- silver tantalum tungsten oxide AgTaWO6 (R3): r²SCAN minimum W–O interatomic distance 1.83 angstrom, minimum Ta–O interatomic distance 1.90 angstrom, minimum Ag–O interatomic distance 2.44 angstrom
- Mg2ZrZn6 (P6/mmm): r²SCAN PDOS(EF) of zirconium 4d orbitals per eV per atom of Zr 1.89, PDOS(EF) of zinc 3d orbitals per eV per atom of Zn 0.013
- Pd2Cl5F3 (Cm): PBE0 (remark: doubtful) theoretical band gap Eg 2.15 eV
- BaMnO2Se (Cmcm), T = 600 K: r²SCAN median phonon MFP for thermal transport 8.2 nm, median speed of heat-carrying phonons 3.2 km/s, median phonon lifetime (heat-carrying modes) 2.3 ps
- MnNi6Al5 (Cmmm): r²SCAN d ln μ/d ln V of the magnetic moment μ 0.48, bulk modulus −V(∂P/∂V) 172 GPa
- Fe-Ni compound Fe3Ni2 (R-3m): r²SCAN magnetic moment 2.04 μ_B/atom; vs expt.: Fe0.6Ni0.4 (alloy, Fm-3m): saturation moment per atom 1.673 μB (5 K, SQUID magnetometry)
- Ba3SrZn2P2Sb2 (Pm): GGA-PBEsol shear sound speed (polycrystalline) 1.849 km/s, elastic-constant Debye temperature TD 193.6 K
- TlIrH2Cl8 (P-1): r2SCAN+rVV10 hole effective mass mh* at 5° from the b* axis 1.9 m0, hole effective mass at 5° from the a axis 3.3 m0
- yttrium magnesium telluride Y2MgTe4 (C2/m): r2SCAN+rVV10 bulk elastic modulus 40 GPa
- CuAs2Cl (R3m): r2SCAN+rVV10 zz component of the Cu electric-field-gradient tensor in its principal axis system 4.75 ×10²¹ V/m², EFG asymmetry (Cu) 0.00, size of the Cu NMR quadrupolar coupling CQ 25.3 MHz, highest pure quadrupole resonance frequency of copper 12.6 MHz, zz component of the Cl electric-field-gradient tensor in its principal axis system -1.55 ×10²¹ V/m², EFG asymmetry (Cl) 0.00
- ThPd (Pnma): r²SCAN Th 6d orbital occupancy per atom 2.8, normalized first moment of the occupied Th 6d projected density of states about EF -2.24 eV, Th 5f orbital occupancy per atom 0.5, normalized first moment of the occupied Th 5f projected density of states about EF -2.12 eV, Pd 4d orbital occupancy per atom 9.1, normalized first moment of the occupied Pd 4d projected density of states about EF -3.86 eV
- magnesium cadmium sulfide MgCd4S5 (R3m), S vacancy defect (Vac_S), 3a (0, 0, 0.15): r2SCAN+rVV10 with HSE06 band edges zero-phonon line for hole capture in charge state +1 1.52 eV, mean energy of the phonons coupled to hole capture by a centre of charge +1 13 meV, classical hole capture barrier from the configuration coordinate diagram (initial charge +1) 0.04 eV
- amorphous Ga-doped In2O3 (19 cation % Ga): r2SCAN+rVV10 (remark: a learned potential made the glass) constant-volume specific heat (harmonic approximation, 100 K) 0.170 J/(g K), constant-volume specific heat (harmonic approximation, 150 K) 0.246 J/(g K), constant-volume specific heat (harmonic approximation, 200 K) 0.305 J/(g K), constant-volume specific heat (harmonic approximation, 250 K) 0.347 J/(g K), constant-volume specific heat (harmonic approximation, 300 K) 0.377 J/(g K), constant-volume specific heat (harmonic approximation, 400 K) 0.415 J/(g K)
- Li6Si2O7 (P-421m): r²SCAN (remark: without LO-TO splitting) ω_max(Γ) 1065 1/cm
- scandium hafnium oxide Sc2Hf2O7 (C2/m): r2SCAN shifted to the HSE06 gap E_onset (direct absorption, α = 1/μm) 6.25 eV, theoretical excess of the optical onset over the energy gap 0.18 eV, E_onset (direct absorption, α = 10/μm) 6.47 eV, direct absorption coefficient at 589 nm 0.00 per μm, ideal solar cell efficiency for a 0.5 μm thick absorber with direct absorption only 0.0 %
- CaNi5 (P6/mmm), (11-21) surface, no spin: r²SCAN work function Φ 4.04 eV